First-principles data

LaOPZn in R-3m, temperature: 600 K by r2SCAN => cubic force at classical thermal amplitudes (% of harmonic) 25, four-phonon scattering as a percentage of all scattering of heat-carrying phonons 11, wave-like tunneling share of κL in percent 6
NiV2Se4 in C2/m by r2SCAN => B/G ratio 1.66, longitudinal acoustic velocity 4.71 km/s, transverse speed of sound 2.72 km/s, Debye-averaged speed of sound 3.02 km/s, Debye characteristic temperature 338 K, glass limit of κ_lat 0.80 W/mK
CuOsZr3 in Cmcm by r2SCAN => ε′(633 nm) 0.09, absorptive part ε2 of the complex permittivity for 633 nm light 24
chalcopyrite CuBS2(103) covered by tetragonal SnO2(101) by r2SCAN+rVV10 => work of separation 1.14 J/m2, shortest film–substrate distance 1.37 angstrom, potential step due to the interface dipole -0.718 eV
Ca3IrSi3 in Cmcm by r2SCAN => L* value 73, redness (a*) -3, color parameter b* 3, CIE 1976 a,b chroma 4
trigonal SrZn2P2(0001) with a hexagonal AuSn(10-10) overlayer by r2SCAN+rVV10 with HSE06 band edges (remark: this method failed a lab check: a barrier's change between two metals on one substrate) => Schottky barrier to the conduction band 0.926 eV, Schottky barrier to the valence band 0.520 eV
Mg2PdSn2 in I41/amd by r2SCAN => ⟨q_Bader⟩(Mg) 1.57 e, ⟨q_Bader⟩(Pd) -1.69 e, ⟨q_Bader⟩(Sn) -0.73 e
As3LaMg3 in R-3 by r2SCAN + SOC => valence-band split-off energy 0.27 eV, spin splitting ΔEVB 0.00 meV, valence-band spin-splitting coefficient α 0.00 eV Å, conduction-electron spin splitting 0.00 meV, conduction-band spin-splitting constant α 0.00 eV Å
ABW-type AlCsO4Si, electrons by HSE06 + SOC => absolute Seebeck coefficient S(T = 300 K) at doping level N = 1e+18 cm⁻³ -385 uV/K, absolute Seebeck coefficient S(T = 300 K) at doping level N = 1e+19 cm⁻³ -196 uV/K, absolute Seebeck coefficient S(T = 300 K) at doping level N = 1e+20 cm⁻³ -58 uV/K
BCo3Sn in Pm-3m, applied [001]–[110] shear of +1.5% by PBEsol => calculated E_gap 0.0 eV
cubic Laves phase CaNi2 by r2SCAN => V/N 15 Å^3/atom
La7In in Fm-3m, Pb substituting for In, 1 in 4 by r2SCAN+SOC => energy of substitution -0.3 eV
LiMnO4P in Pnma by HSE06 => ΔHf -2.4 eV atom⁻¹
CuGaHf in P63mc by r2SCAN => electric field gradient Vzz at Hf -19.6 ×10²¹ V/m², EFG asymmetry parameter η at the Hf site 0.00, magnitude of the Hf quadrupole coupling constant 1595 MHz, maximum hafnium nuclear quadrupole resonance (NQR) frequency 342 MHz, electric field gradient Vzz at Cu 0.52 ×10²¹ V/m², EFG asymmetry parameter η at the Cu site 0.00
IrO6Sc3 in R-3 by HSE06 => V/N 12 Å^3/atom
InN2Sc in R3m by r2SCAN => V/N 15 Å^3/atom
Cu2GaInS4 in I-4 by r2SCAN => electron–LO-phonon coupling constant αe 0.229, electron polaron binding energy Ep 8.5 meV, electron polaron effective mass 0.14 m0, dimensionless Fröhlich hole–phonon coupling constant 0.594, hole-polaron binding energy Eb 22 meV, average longitudinal optical (LO) phonon energy 37 meV
CeLa5P6 in C2/m by r2SCAN+rVV10 => saturation magnetic polarisation Js 0.028 T, DOS spin polarization at EF 79 %
Cu8Zn in I4/mmm by r2SCAN => ρλ along the worst axis 8.00 ×10⁻¹⁶ Ω m²
Ga2O4Sr in P21, Ga-on-Sr antisite, Wyckoff position 2a (0.2, 0, 0.04) by r2SCAN with HSE06 band edges => emission FWHM at 300 K for hole capture in charge state 0 0.76 eV
Pt3Ga in contact with SiGe(001) by r2SCAN => interfacial energy γ -0.54 J/m2
BaP2Pd2Y in P-3m1 by r2SCAN => ⟨q_Bader⟩(Ba) 1.31 e, ⟨q_Bader⟩(Y) 1.87 e, ⟨q_Bader⟩(Pd) -0.58 e, ⟨q_Bader⟩(P) -1.00 e
KYbSiS4 in P21 by SCAN => a-axis lattice constant 6.364 angstrom, unit-cell edge length b 6.576 angstrom, c lattice constant 8.477 angstrom, lattice parameter β 107.32 degrees [measured: a = 6.316, b = 6.557, c = 8.571 Å (single crystal, 298 K, single-crystal X-ray diffraction, on the paper's own axes)]
Sc2Fe17 in R-3m, on the lattice of Y2Fe17 by r2SCAN => magnetic moment per atom 2.2 μB/atom
Al4PAs3 in Amm2 by WC => longitudinal wave speed cL in a polycrystal 6.213 km/s, speed of sound (shear waves, polycrystal) 3.476 km/s, Debye temperature from elastic constants 409.3 K
BrOSc in Pnma by r2SCAN+rVV10 => V/N 21 Å^3/atom [measured: BrOSc (Pmmn): volume 20.36 Å³/atom (293 K, diffraction)]
SiTi2Zn5 in Pbam by r2SCAN => ρλ along the worst axis 22.4 ×10⁻¹⁶ Ω m²
Cu3Mn3O16Te2 in Cm by r2SCAN+U => Cu 3d PDOS at EF (states/eV/Cu atom) 0.29, Mn 3d PDOS at EF (states/eV/Mn atom) 0.035, Te 5s PDOS at EF (states/eV/Te atom) 0.006, Te 5p PDOS at EF (states/eV/Te atom) 0.011, O 2p PDOS at EF (states/eV/O atom) 0.13
AcAg2I6K in R-3 by r2SCAN+rVV10 => distance to the convex hull 100 meV atom⁻¹, energy of cohesion 3.07 eV atom⁻¹, mass density 4.70 g/cm^3, formation energy per atom including spin-orbit coupling -1.069 eV atom⁻¹
GaLaZn3 in I4mm by r2SCAN => n(Ga 4s) per atom summed over filled states 1.4, Ga 4s-band center vs. EF (occupied states) -6.39 eV, n(Ga 4p) per atom summed over filled states 3.1, Ga 4p-band center vs. EF (occupied states) -2.28 eV
BCuS4Zn2 in I-4 by mBJ => electron band mass 0.31 m0
Au3Ti2Zn3 in R3m by r2SCAN => ΔHf -0.3 eV atom⁻¹